First-principles data

When Pt4Pd6LiAu (No. 139) is calculated with HSE (remark: without LO-TO splitting), the highest zone-center phonon frequency is 324 cm⁻¹.

When Cu2AgZn (P4/mmm) is calculated with GGA-PBEsol (remark: without LO-TO splitting), the highest zone-center phonon frequency is 210 cm⁻¹.

When YAl3Cl12 (No. 151) is calculated with r2SCAN+rVV10 (remark: without LO-TO splitting), the highest zone-center phonon frequency is 585 cm⁻¹.

We ran HSE on Cu3AlS4 (No. 121) (remark: without LO-TO splitting) and found that its highest zone-center phonon frequency is 426 cm⁻¹.

We ran r²SCAN on Lu (No. 194) (remark: without LO-TO splitting) and found that its highest zone-center phonon frequency is 108 cm⁻¹.

When AlN (No. 160) (under 7.5 GPa pressure) is calculated with r²SCAN (remark: without LO-TO splitting), the highest zone-center phonon frequency is 906 cm⁻¹. When AlN (F-43m) is measured, the highest zone-centre phonon is 646 cm⁻¹ (film, infrared spectroscopic ellipsometry).

We ran r2SCAN+D3(BJ) on BaRhO6I (No. 149) (shear strain of +6.75% between the [11-20] and [0001] directions) (remark: without LO-TO splitting) and found that its highest zone-center phonon frequency is 683 cm⁻¹.

When CdPdNiIn (No. 216) is calculated with GGA-PBEsol (remark: without LO-TO splitting), the highest zone-center phonon frequency is 175 cm⁻¹.

We ran r2SCAN+U on VS3O9 (Cc) (remark: without LO-TO splitting) and found that its highest zone-center phonon frequency is 1354 cm⁻¹.

We ran HSE06+D3(BJ) on orthorhombic CuGeO3 ((001) in-plane biaxial strain of +1%, no out-of-plane cell relaxation) (remark: not the ground state; without LO-TO splitting) and found that its highest zone-center phonon frequency is 898 cm⁻¹. Experimentally, unstrained CuGeO3 (orthorhombic, non-dimerized, Pmma) has a highest zone-centre phonon of 890.9 cm⁻¹ (single crystal, inelastic neutron scattering).

We ran r²SCAN on BaCaNi2Si2 (No. 99) (remark: without LO-TO splitting) and found that its highest zone-center phonon frequency is 357 cm⁻¹.

When CdAl2SiN4 (No. 121) (under 10 GPa pressure) is calculated with HSE (remark: without LO-TO splitting), the highest zone-center phonon frequency is 897 cm⁻¹.